| formula | space group | case | functional | remark | result | experiment |
|---|---|---|---|---|---|---|
| monoclinic YZn11Ga | C2/m | - | r²SCAN | - | average Bader charge of Y 1.60 e; average Bader charge of Zn -0.12 e; average Bader charge of Ga -0.27 e | - |
| beta-MgMoO4 | - | at 300 K | r²SCAN | - | frequency at 50% cumulative lattice thermal conductivity 64 1/cm | - |
| monoclinic Pd6Pt2Al | C2/m | - | r²SCAN | - | interband ε_2 at 3 eV 11; interband ε_2 at 5 eV 5.2 | - |
| HfPd3Pt4 | Immm | - | r²SCAN | - | interband ε_2 at 3 eV 14; interband ε_2 at 5 eV 8.6 | - |
| orthorhombic Zr2Ni4Al3 | Cmce | - | r²SCAN | - | Zr 4d PDOS per atom integrated over occupied states 3.0; normalized first moment of the occupied Zr 4d projected density of states about E_F -2.33 eV; Ni 3d PDOS per atom integrated over occupied states 8.9; normalized first moment of the occupied Ni 3d projected density of states about E_F -2.25 eV; Al 3p PDOS per atom integrated over occupied states 2.5; normalized first moment of the occupied Al 3p projected density of states about E_F -3.37 eV | - |
| ZnAl0.25V1.75O4 | I41/a | disordered solid solution | r²SCAN+U | - | mean atomic volume 10 Å³/atom | - |
| orthorhombic AlNbCl8 | Cmcm | - | r²SCAN+rVV10 shifted to the HSE06 gap | - | refractive index in the long-wavelength limit 1.92; optical dielectric constant 3.67; 589 nm refractive index 2.00; birefringence Δn at long wavelengths 0.109; birefringence Δn at 589 nm 0.145; Abbe value 14 | - |
| tetragonal LaRhSb | I41md | - | r²SCAN+rVV10 | metallic, and in good metals electrons carry most of the heat | ratio of bulk modulus to shear modulus 3.57; longitudinal wave velocity 4.13 km/s; transverse elastic wave velocity v_t 1.87 km/s; Debye velocity 2.10 km/s; Debye temperature 215 K; glass limit of κ_lat 0.51 W/m-K | LaRhSb (orthorhombic TiNiSi-type, Pnma): Debye temperature 252 K (calorimetric, heat capacity) |
| Fm-3m NaBr(100) on P4mm BaTiO3(100) | - | - | r²SCAN+rVV10 | - | work of interfacial separation 1.05 J m⁻²; smallest cross-interface atomic separation 2.66 Å; interface dipole potential step ΔV 0.573 eV | - |
| monoclinic Ag3CoF6 | P21/c | - | r²SCAN+U | - | stiffness matrix element C11 76.0 GPa; stiffness matrix element C12 72.2 GPa; stiffness matrix element C13 59.1 GPa; stiffness matrix element C22 88.6 GPa; stiffness matrix element C23 66.7 GPa; stiffness matrix element C33 82.0 GPa | - |
| orthorhombic SrI2 | Pnma | at 300 K | r²SCAN+rVV10 | - | cubic-to-harmonic force ratio in percent at classical thermal displacements 25; percentage share of four-phonon interactions in the scattering of heat-conducting phonons 8; percent of lattice heat conduction due to interband phonon tunneling 8 | - |
| NiAs-type AlAs | P63/mmc | - | HSE06 | - | D(E) averaged from about 0.4 eV below to about 0.4 eV above E_F 0.152 states/eV per atom | - |
| trigonal Li2CaNiH8 | P-3m1 | - | r²SCAN + spin-orbit coupling | - | valence-band spin-splitting energy 0.00 meV; valence-band spin-splitting constant 0.00 eV Å; energy separation of the spin-split conduction bands 0.00 meV; spin-splitting coefficient α for conduction electrons 0.00 eV Å | - |
| tetragonal CoMnSe2 | P-4m2 | - | r²SCAN+rVV10 | - | closest Co–Se contact distance 2.47 Å; closest Mn–Se contact distance 2.47 Å | - |
| cubic Cs2Ni2Mo3O12 | P213 | temperature: 300 | r²SCAN+U | - | r2SCAN+U BTE 4ph share of heat-carrying phonon scattering at T = 300 K 24.0 %; phonon mean free path at 50% cumulative lattice thermal conductivity at 300 K (BTE, r2SCAN+U) 22.2 nm | - |
| rhombohedral Tl3MnIn3Cl8 | R-3m | - | r²SCAN+U+rVV10 | - | absolute value of the spin moment μ_S at the Mn site (SOC included) 4.52 μB; total spin magnetic moment with spin-orbit coupling 5.00 μB per formula unit | - |